LaNbRh2Sb2 (space group Pmn21) by r2SCAN shifted to the HSE06 gap => refractive index at 589 nm for light polarized along a 5.19, refractive index along the b axis at 589 nm 5.42, nc(589 nm) 5.33
tetragonal AuAlAt4 (space group I-4, #82) by r2SCAN shifted to the HSE06 gap with spin–orbit coupling => refractive index for 589 nm light polarised normal to the c axis 2.79, nc(589 nm) 2.78
LaSeF (space group P63/mmc) by r2SCAN shifted to the HSE06 gap => refractive index for 589 nm light polarised normal to the c axis 2.47, nc(589 nm) 2.58
NaH2PO4·H2O (space group Pna21) by r2SCAN shifted to the HSE06 gap => refractive index at 589 nm for light polarized along a 1.50, refractive index along the b axis at 589 nm 1.50, nc(589 nm) 1.47 [experimental value: refractive index = 1.4852 (orthorhombic, at 589 nm), refractive index = 1.4852 (at 589 nm, anisotropic crystal)]
rhombohedral CsTl2InF6 (space group R-3m, #166) by r2SCAN shifted to the HSE06 gap => refractive index for 589 nm light polarised normal to the c axis 1.64, nc(589 nm) 1.62
monoclinic KAuH (space group C2/m, #12) by r2SCAN shifted to the HSE06 gap => refractive index along the b axis at 589 nm 2.10, n(589 nm) at 32° from the a axis 2.14, principal index of refraction at λ = 589 nm with vibration direction 31° from c 2.54
triclinic C11H16Cu3N6OS3 (space group P-1, #2) by r2SCAN+rVV10 shifted to the HSE06 gap => n(589 nm) at 12° from the a axis 1.76, n(589 nm) at 36° from the b axis 2.06, principal refractive index at 589 nm (axis nearly normal to the ab plane) 2.20
triclinic C9H15NOS (space group P-1, #2) by r2SCAN+rVV10 shifted to the HSE06 gap => n(589 nm) at 30° from the b axis 1.62, principal index of refraction at λ = 589 nm with vibration direction 22° from c 1.79, n(589 nm) at 15° from the a axis 1.81
orthorhombic Li2InAsS4 (space group Imma, #74) by r2SCAN shifted to the HSE06 gap => refractive index at 589 nm for light polarized along a 3.49, refractive index along the b axis at 589 nm 3.25, nc(589 nm) 3.31
tetragonal BaGe2As2 (space group P42mc, #105) by r2SCAN+rVV10 shifted to the HSE06 gap => refractive index for 589 nm light polarised normal to the c axis 4.82, nc(589 nm) 4.28
tetragonal Bi2CmO4Cl (space group P4/mmm, #123) by r2SCAN shifted to the HSE06 gap => refractive index for 589 nm light polarised normal to the c axis 2.32, nc(589 nm) 2.25
RhVO4 (space group Pnc2) by r2SCAN shifted to the HSE06 gap => refractive index at 589 nm for light polarized along a 3.68, refractive index along the b axis at 589 nm 4.72, nc(589 nm) 3.68
monoclinic K2CeYO4 (space group P2/m, #10) by r2SCAN+U shifted to the HSE06 gap => index of refraction at 589 nm for light polarized perpendicular to the ab-plane 1.80, refractive index at 589 nm for light polarized along a 1.88, refractive index along the b axis at 589 nm 1.88
PbB5O7F3 (space group Cmc21) by r2SCAN shifted to the HSE06 gap with spin–orbit coupling => refractive index at 589 nm for light polarized along a 1.68, refractive index along the b axis at 589 nm 1.59, nc(589 nm) 1.67
orthorhombic RbK2CdF5 (space group Immm, #71) by r2SCAN shifted to the HSE06 gap => refractive index at 589 nm for light polarized along a 1.44, refractive index along the b axis at 589 nm 1.43, nc(589 nm) 1.44
β-lithium ferrophosphate by r2SCAN+U shifted to the HSE06 gap => refractive index at 589 nm for light polarized along a 1.73, refractive index along the b axis at 589 nm 1.75, nc(589 nm) 1.74 [experimental value: LiFePO4 (triphylite, Pnma): refractive index = 1.695 (at 589 nm, middle principal value), refractive index = 1.7 (at 589 nm, middle principal value)]
Cs3Te2S (space group P-62m) by r2SCAN+rVV10 shifted to the HSE06 gap => refractive index for 589 nm light polarised normal to the c axis 1.93, nc(589 nm) 2.50
Cd4SeS3 (space group Pmn21) by r2SCAN+rVV10 shifted to the HSE06 gap => refractive index at 589 nm for light polarized along a 2.62, refractive index along the b axis at 589 nm 2.62, nc(589 nm) 2.64 [experimental value: CdSe0.25S0.75 (alloy, P63mc): refractive index = 2.32 (film, transmission)]
trigonal Mg2Al2Se3S2 (space group P-3m1, #164) by r2SCAN+rVV10 shifted to the HSE06 gap => refractive index for 589 nm light polarised normal to the c axis 2.40, nc(589 nm) 2.42
rhombohedral Tl4Pm3ErS8 (space group R-3m, #166) by r2SCAN+rVV10 shifted to the HSE06 gap => refractive index for 589 nm light polarised normal to the c axis 2.75, nc(589 nm) 2.82
orthorhombic TlUSbO6 (space group Imma, #74) by r2SCAN shifted to the HSE06 gap => refractive index at 589 nm for light polarized along a 2.06, refractive index along the b axis at 589 nm 2.10, nc(589 nm) 2.06
monoclinic CdNpBr6 (space group C2/m, #12) by r2SCAN+rVV10 shifted to the HSE06 gap => refractive index along the b axis at 589 nm 2.02, n(589 nm) at 53° from the a axis 2.07, principal index of refraction at λ = 589 nm with vibration direction 34° from c 2.11
Cu3Co(OH)6Cl2 (space group P21) by r2SCAN+U shifted to the HSE06 gap => n(589 nm) at 40° from the a axis 1.80, principal index of refraction at λ = 589 nm with vibration direction 30° from c 1.89, refractive index along the b axis at 589 nm 1.91
K5NbO4Cl2 (space group Amm2) by r2SCAN shifted to the HSE06 gap => refractive index at 589 nm for light polarized along a 1.65, refractive index along the b axis at 589 nm 1.64, nc(589 nm) 1.66
monoclinic Tl2Co3F8 (space group C2/m, #12) by r2SCAN+U+rVV10 shifted to the HSE06 gap => refractive index (589 nm, nearly ⊥ bc plane) 1.68, principal index of refraction at λ = 589 nm with vibration direction 7° from c 1.71, refractive index along the b axis at 589 nm 1.73
monoclinic RbTlMnBr4 (space group P21/m, #11) by r2SCAN+U+rVV10 shifted to the HSE06 gap => refractive index along the b axis at 589 nm 1.89, refractive index (589 nm, nearly ⊥ bc plane) 1.91, principal index of refraction at λ = 589 nm with vibration direction 7° from c 1.95
triclinic Y5GaS9 (space group P-1, #2) by r2SCAN+rVV10 shifted to the HSE06 gap => n(589 nm) at 29° from the b axis 2.42, principal index of refraction at λ = 589 nm with vibration direction 26° from c 2.45, n(589 nm) at 26° from the a axis 2.47
orthorhombic AgCo(SeO3)2 (space group Pna21, #33) by r2SCAN+U shifted to the HSE06 gap => refractive index at 589 nm for light polarized along a 2.17, refractive index along the b axis at 589 nm 2.26, nc(589 nm) 2.25
trigonal NiZrTeO6 (space group P-31c, #163) by r2SCAN+U shifted to the HSE06 gap => refractive index for 589 nm light polarised normal to the c axis 2.10, nc(589 nm) 1.96
hexagonal yttrium oxide sulfide (space group P63/mmc, #194) by r2SCAN shifted to the HSE06 gap => refractive index for 589 nm light polarised normal to the c axis 2.20, nc(589 nm) 2.21 [experimental value: Y2O2S (P-3m1): refractive index = 2.15]
orthorhombic BiIn2RuO8 (space group Cmmm, #65) by r2SCAN shifted to the HSE06 gap => refractive index at 589 nm for light polarized along a 3.14, refractive index along the b axis at 589 nm 2.32, nc(589 nm) 3.34
MgCdSe2 (space group Pmn21) by r2SCAN+rVV10 shifted to the HSE06 gap => refractive index at 589 nm for light polarized along a 2.59, refractive index along the b axis at 589 nm 2.91, nc(589 nm) 2.63